GGA-PBEsol run on rock salt yttrium monoselenide (Fm-3m, No. 225) finished: volume = 23.0 Å^3/atom; vs measured: volume 23.19 Å³/atom (diffraction)
r²SCAN run on SnC (P-6m2) finished: volume = 14.5 Å^3/atom
r²SCAN run on Au4Nb (I4/mmm, No. 139) finished: volume = 17.5 Å^3/atom
HSE06+D3 run on monobromosilane (Cmc2_1, No. 36), at p = 1 GPa finished: volume = 16.3 Å^3/atom
r²SCAN+rVV10+SOC run on CrB-type scandium monosilicide finished: volume = 18.0 Å^3/atom
LAK run on AlLa3O (Pm-3m, No. 221) finished: volume = 26.7 Å^3/atom
r²SCAN run on ZnNi4Ca2P3 (P-4m2, No. 115) finished: volume = 14.5 Å^3/atom
AM05 run on Al2AsSb (P3m1, No. 156), at p = 2 GPa finished: volume = 25.3 Å^3/atom
GGA-PBEsol run on AgNiCaGe (P4/nmm, No. 129) finished: volume = 19.1 Å^3/atom
r²SCAN run on IrMgAgF6 (P-31c, No. 163) finished: volume = 14.1 Å^3/atom
r²SCAN+rVV10 run on TaCuAg2Se4 (P-42m, No. 111) finished: volume = 26.5 Å^3/atom
r²SCAN+rVV10 run on Y2Si3 (Immm, No. 71) finished: volume = 21.5 Å^3/atom
r²SCAN+rVV10 run on C13H10ClFO3S2 (P-1, No. 2) finished: volume = 10.8 Å^3/atom
r²SCAN run on yttrium tribromide (P6_3/m, No. 176) (remark: doubtful: it relaxed to a cell whose proportions differ from the given one's by over 8%) finished: volume = 34.2 Å^3/atom
r²SCAN run on Au2VNb (P4/mmm, No. 123), under biaxial strain of -0.75% in the (110) plane finished: volume = 16.2 Å^3/atom
PBE0 run on MgCa3AsSe2Cl (Immm, No. 71) finished: volume = 24.8 Å^3/atom